First-principles data

compound  space group  case  functional  remark  result  experimental value
Ag9GaAl2  P4/mmm, tetragonal  -  r²SCAN  -  C_abs/V of a small sphere in water (400–700 nm) 26 μm²/μm³; C_abs/V of a small sphere in water (700–1350 nm) 2.0 μm²/μm³  -
KTl2InCl6  R-3  -  HSE06  -  calculated band gap 4.8 eV  -
Ti3TaN  Pm-3m, cubic  -  SG4  -  lowest optical-branch frequency at the BZ center (negative for an imaginary mode) 187.2 cm-1  -
Pnnm OsP2(101) grown on Fd-3m Si(100)  -  -  r2SCAN+rVV10  -  interface separation energy 2.60 J/m^2; shortest nearest-neighbor distance across the interface 2.19 Å; interfacial dipole 0.0486 eV  -
Rh3PdB2  C2/m, monoclinic  -  r²SCAN  -  average Bader charge of Rh -0.14 e; average Bader charge of Pd -0.04 e; average Bader charge of B 0.24 e  -
Hf3Al4C6  R-3m, rhombohedral  -  r²SCAN  -  CIE L* 59; color coordinate a* 10; colour coordinate b* 0.00; chroma C* 10  -
PrPd2Si  Pnma  -  r²SCAN  -  reflectivity for light of wavelength 450 nm 44 %; reflectivity for light of wavelength 550 nm 54 %; reflectivity for light of wavelength 633 nm 55 %; reflectivity for light of wavelength 650 nm 55 %  -
InCuAl2O4  P-6m2, hexagonal  -  GGA-PBEsol  -  lattice constant a 2.880 Å; c 12.08 Å; density ρ 5.671 g cm⁻³; avg. NN distance rNN 1.938 Å; shortest center-to-vertex distance in the Al coordination polyhedron 1.919 Å; longest Al–X distance (X = first-shell neighbor) 1.924 Å  -
CsYSeS  P21/m, monoclinic  -  r²SCAN  -  calculated band gap 2.3 eV  -
BaSrAuBi  F-43m, cubic  -  r2SCAN and r2SCAN+rVV10  -  maximum Pockels coefficient r_max 1.28 pm/V; maximum electro-optic figure of merit n³r 105 pm/V; largest electro-optic n³r normalised to the permittivity along the field 3.50 pm/V; n 4.355  -
wurtzite GaP  P63mc  at 1 GPa  HSE06  -  calculated band gap 2.2 eV  GaP (P63mc): band gap 2.19 eV (nanostructure, film, 10 K, photoluminescence excitation)
Hf3Ti3CoSeS  P-6, hexagonal  (0001) in-plane biaxial strain of -0.8%  GGA-PBEsol  -  volume per atom 16 Å³ per atom  -
Ba2MgAs2  Cmc21  -  HSE06 with spin–orbit coupling  -  S (undoped, τ ∝ 1/DOS, 900 K) -550 uV/K  -
amorphous Mg70Zn30 (at.%)  -  -  r²SCAN  a learned potential made the glass; some cells are partly ordered  constant-volume specific heat (harmonic approximation, 500 K) 0.666 J g⁻¹ K⁻¹; constant-volume specific heat (harmonic approximation, 600 K) 0.671 J g⁻¹ K⁻¹  -
Ba4NiTaO8  Cmmm, orthorhombic  -  B3PW91  -  net magnetic moment μ 0.1 Bohr magnetons per atom  -
SmMn2O5  Pbam  -  r2SCAN+U  -  elastic constant C44 97.4 GPa; elastic constant C55 79.4 GPa; elastic constant C66 78.1 GPa  -